At the r2SCAN with HSE06 band edges level, F on O's site in rhombohedral BaBiO3 (R-3) (in the growth that favours it most) (remark: further charges may be stable) shows a formation energy (charge -1, Fermi level at VBM) of 1.87 eV. At the r2SCAN+rVV10 level, monoclinic TiNb2S6 (C2/m) shows a plasma energy of 3.64 eV, a vF,rms of 4.51 ×10⁵ m/s, a bulk resistivity × electron mean free path of 17.4 ×10⁻¹⁶ Ω m², a ħω_p,min of 1.48 eV, a largest principal value of ωp of 4.55 eV and a figure of merit ρλ along the optimal transport axis of 11.0 ×10⁻¹⁶ Ω m². According to r2SCAN+U+rVV10, trigonal RbCrSnCl6 (P312) has a Bader partial charge averaged over Rb sites of 0.89 e, a Bader partial charge averaged over Cr sites of 1.68 e, a Bader partial charge averaged over Sn sites of 1.36 e and a Bader partial charge averaged over Cl sites of -0.65 e. At the r2SCAN+D3(BJ)-ATM level, pyrochlore Lu2Sn2O7 shows a lowest optical phonon frequency at Γ (imaginary shown as negative) of 55.43 cm⁻¹, an average high-frequency dielectric constant of 4.056, a direction-averaged n(0) of 2.014 and a birefringence (ne − no) of 0.000. According to r2SCAN+rVV10, ScAlN2(100) [wurtzite (11-20)] on a CdTe(110) substrate has a work of separation (WoS) of 0.732 J m-2, a shortest interatomic distance across the interface of 2.18 Å and an interface dipole of -1.76 eV. At the AM05 level, Rb2ZrCl4Br2 (I4/mmm) (remark: doubtful) shows a conduction-band effective mass of 1.77 m_e. At the r2SCAN+rVV10 shifted to the HSE06 gap level, monoclinic TlIn2UCl8 (P2/m) shows a calculated absorption onset energy minus bandgap of 0.02 eV, an E_onset (direct absorption, α = 10/μm) of 1.34 eV, a direct-transition absorption coefficient α(589 nm) of 6.7 per μm and a theoretical maximum power conversion efficiency of a 0.5 μm thick solar cell from direct absorption of 31.6 %. At the DFT (r2SCAN) level, hexagonal ZrNiIn (P-62m) shows a Bader partial charge averaged over Zr sites of 1.50 e, a Bader partial charge averaged over Ni sites of -1.18 e and a Bader partial charge averaged over In sites of -0.32 e. According to hybrid DFT (HSE06), orthorhombic CdGa2O4 (Pnma) has a calculated minimum direct energy gap of 3.26 eV and a calculated band gap with SOC of 3.16 eV. In the lab, CdGa2O4 (Fd-3m) shows a band gap of 3.5 eV (powder, diffuse reflectance). At the r2SCAN+rVV10 level, the (001) facet of monoclinic BiSn3Se6 (P21/m) (outermost layer SnSe, subsurface SnSe2) shows a work function of 4.83 eV. According to hybrid DFT (HSE06), tetragonal MnFe4PdNi4 (P4mm) (remark: doubtful: it includes the strain energy of another functional's geometry) has an E_form of -0.16 eV/atom. At the r2SCAN+rVV10 level, Ti3SiC2(0001) on a SrHCl(001) substrate (remark: this method failed a lab check: work of separation) shows a work of separation (WoS) of 0.94 J m-2. According to DFT (r2SCAN), tetragonal Y2IrPt3Si4 (P-4m2) has a Fermi-level density of states of 0.37 per eV per atom. At the DFT (r2SCAN) level, the (210) facet of orthorhombic HfP2 (Pnma) (outermost layer Hf, subsurface 2 P) shows an E_surf of 1.18 J m-2. At the DFT-PBEsol level, triclinic In4Al3GaO12 (P-1) shows a conduction-band effective mass of 0.24 m_e. According to r2SCAN+rVV10, Rb2DyYTe4 (P2/m) (remark: 4f levels left out) has an E_above_hull of 0.0 meV per atom, a theoretical density of 5.28 g/cc and a formation energy per atom including spin-orbit coupling of -1.642 eV/atom. According to AMSET without the carriers' screening of phonons (r2SCAN's bands fitted to HSE06's, with spin-orbit coupling), monoclinic Na2GaAlSn4 (P21) (temperature: 900, bands: hse06, carriers: electrons, doping: 19) has a ratio of POP to total scattering rate for electrons in the pristine crystal at T = 900 K of 88 %, a 1/τ_POP (electrons, pure crystal, 900 K) of 35.2 per ps and a Seebeck coefficient calculated with AMSET at 900 K and an electron concentration of 10¹⁹ cm⁻³ of -368 μV K⁻¹. At the r2SCAN+rVV10 level, triclinic C30H24N4O2 (P1) shows a conduction-band effective mass of 9.60 m_e. At the hybrid DFT (HSE06) level, B2 PdCu (Pm-3m) (at 4 GPa) (remark: without LO-TO splitting) shows a highest Γ-point phonon frequency of 219 cm⁻¹. At the r2SCAN+rVV10 level, LaPd3(110) on a Ta(110) substrate, coincidence cell 2 shows a work of separation (WoS) of 4.18 J m-2, a shortest interatomic distance across the interface of 2.53 Å and a work function difference (LaPd3 minus Ta) of -0.614 eV. According to DFT (r2SCAN), hexagonal Sc3Ag2Zn3 (P-62m) has a Fermi-level density of states of 0.75 per eV per atom. At the DFT (r2SCAN) level, a configurationally random alloy of BaSrO (36.9% Ba) (Fm-3m) shows an E_form of -2.87 eV/atom. At the Boltzmann equation in the hybrid HSE06 level, orthorhombic Cu2ZnSiS4 (Pmn21) (temperature: 300) shows a direction-averaged lattice thermal conductivity κ_lat at 300 K from the HSE06 phonon BTE of 6.26 W m⁻¹ K⁻¹, a phonon thermal conductivity κph in the direction where it is lowest, from the Boltzmann equation with HSE06 at 300 K of 5.40 W m⁻¹ K⁻¹, an anisotropy factor κ_lat(max)/κ_lat(min) at T = 300 K from the BTE with the HSE06 hybrid functional of 1.28, a mode-averaged relative phonon linewidth ⟨Γ/ω⟩ (HSE06 + BTE, 300 K) of 2.60 % and a coherence (tunnelling) conductivity normalised to total κL at 300 K (HSE06 + BTE) of 2.00 %. At the r2SCAN+SOC level, monoclinic Cu2In2Te3S (C2) (remark: The undoped crystal's own electrons and holes change the coefficient by 10 μV/K or more up to 10¹⁸ per cm³ at 600 K and up to 10¹⁹ at 900 K, and the second set's often at heavier doping and lower temperature too. Those values, of which some even have their sign reversed, hang on the gap, and on giving electrons and holes the same relaxation time. r2SCAN usually makes a gap too narrow. HSE06 gives these bands a gap of 0.85 eV) shows a zero-doping Seebeck coefficient at 300 K in the third most conductive principal direction of -450 μV K⁻¹, a zero-doping Seebeck coefficient at 600 K in the third most conductive principal direction of -212 μV K⁻¹ and a zero-doping Seebeck coefficient at 900 K in the third most conductive principal direction of -137 μV K⁻¹.